DFT results

compound	space group	method	remark	ΔE_f [eV per atom]	expt.
RbNaMg2Bi2	P4mm	SG4	-	-0.40	-
Fe5 Ga1	P4/mmm, no. 123	HSE06	doubtful: it includes the strain energy of another functional's geometry	0.05	-
Sr4SeTe3	Cmmm	r²SCAN	-	-2.11	-
Ag1 Lu1 Se3 Sr1	Cmcm, no. 63	LDA	doubtful: it includes the strain energy of another functional's geometry	-1.47	-
YAcCu2Ge2	P-3m1	r²SCAN	-	-0.72	-
Pb1 Pd3	Pm-3m, no. 221	r²SCAN	-	-0.32	formation enthalpy = -118 kJ/mol (by direct synthesis calorimetry)
orthorhombic ZnSnN2	Pna21, no. 33	r2SCAN+rVV10	-	-0.15	-
Rh1 Sb1 Se3	Pnma, no. 62	r²SCAN	-	-0.43	-
Fe1 Ge1 Sc1 Si1 Zr1	Cm, no. 8	MS0	doubtful: it includes the strain energy of another functional's geometry	-0.68	-
Co3 Fe2 Mn2	R3m, no. 160	SevenNet-0 (machine-learned potential)	-	-0.05	-
Al2 Bi2 Ca1 Mn4 O16 Pb1	Pm, no. 6	r2SCAN+U+rVV10	-	-2.15	-
C1 N1 Ti1 V1	R3m, no. 160	PBEsol	-	-1.13	-
(N2H6)(AsF3)F2	Ama2	r2SCAN+rVV10	-	-1.30	-
langasite-type Ca3Ga3TaSi2O14	-	HSE06, corrected for spin-orbit coupling	-	-2.77	-
Cu3Au-type VPt3	-	vdW-DF-cx	-	-0.44	VPt3 (I4/mmm): formation enthalpy = -110 kJ/mol (direct synthesis calorimetry at 1473 K)
anti-NiAs-type NbN	-	r²SCAN	-	-1.13	NbN (phase not stated): formation enthalpy = -236.4 kJ/mol, or -1.225 eV/atom (298.15 K)
BiIr2O7	Pbcn	r2SCAN+rVV10	-	-0.81	-
dolomite-type CaSn(BO3)2	-	r2SCANh	-	-2.65	-
In2 S1 Se5 Y2	Cm, no. 8	PET-OMAD-S+D3(BJ) (machine-learned potential)	-	-1.16	-
Ba1 Bi1 K1 O4	I4mm, no. 107	r²SCAN	-	-1.84	-
Nd2Ir2O7	Fd-3m	PBEsol	-	-2.04	-
Pt2 Se3 Te3 Zr1	P31m, no. 157	HSE06+D3(BJ)	doubtful: it includes the strain energy of another functional's geometry	-0.61	-
Ca1 Cu1 Ge2 O6	C2/c, no. 15	r2SCAN+U	-	-2.01	-
C3 Mo2 Ti2	C2/m, no. 12	PBEsol	-	-0.62	-